Computed values

Within HSE06+D3(BJ), VSnSSe3 in Cm is found to have a mean atomic volume of 21.6 Å^3/atom.

Within DFT-r2SCAN, MgTa₂N₄ in Cmcm is found to have a mean atomic volume of 11.1 Å^3/atom.

Within DFT-r2SCAN, MnZn₂ in P6̄2m is found to have a mean atomic volume of 14.1 Å^3/atom.

Ag₁₀InSn in C2/m ((001) biaxial strain, ε = -1.5%) was studied in DFT-HSE06, where its mean atomic volume equals 18.4 Å^3/atom.

Within PET-OMat-S (machine-learned potential), BaHfBi₂ in R3̄m ((0001) biaxial strain, ε = -2%) is found to have a mean atomic volume of 33.9 Å^3/atom.

Within DFT-r2SCAN, Ag₂UW₂O₁₀ in Pnma is found to have a mean atomic volume of 13.5 Å^3/atom. Experimentally, it has a volume of 13.56 Å³/atom (diffraction).

Within HSE06+D3(BJ), C₆H₂Cl₂O₄ in P2₁/c (at a pressure of 3 GPa) is found to have a mean atomic volume of 10.9 Å^3/atom. Measurements on C6H2Cl2O4 (P21/c) at ambient pressure find a volume of 12.31 Å³/atom (100 K, diffraction).

Within DFT-r2SCAN, Y₁₀Al₃Sb₃ in P6̄2m is found to have a mean atomic volume of 27.7 Å^3/atom.

ScRhZn₃Cd in R3m was studied in PET-OMAD-S (machine-learned potential), where its mean atomic volume equals 15.3 Å^3/atom.

CaGaN in P4/nmm was studied in r²SCAN+rVV10, where its mean atomic volume equals 15.7 Å^3/atom. As measured, it has a volume of 16.05 Å³/atom (diffraction).

Tb₂Fe₂Si₂C in C2/m was studied in DFT-r2SCAN, where its mean atomic volume equals 15.8 Å^3/atom.

n = 3 Ruddlesden–Popper Sr₄Ti₃O₁₀ (at a pressure of 3 GPa) was studied in DFT-PBEsol, where its mean atomic volume equals 12.3 Å^3/atom.

Ag₃InHfO₅ in P31m was studied in DFT-r2SCAN, where its mean atomic volume equals 15.0 Å^3/atom.

Ta₂VO₆ in P4₂/mnm was studied in DFT-r2SCAN, where its mean atomic volume equals 11.5 Å^3/atom. In experiments on it, the volume is 11.05 Å³/atom (diffraction).

Within r²SCAN+rVV10, Mg₃NTe₂ in Pmm2 is found to have a mean atomic volume of 24.3 Å^3/atom.

Within optPBE-vdW, W₃TiV₂C₆ in P3m1 is found to have a mean atomic volume of 10.1 Å^3/atom.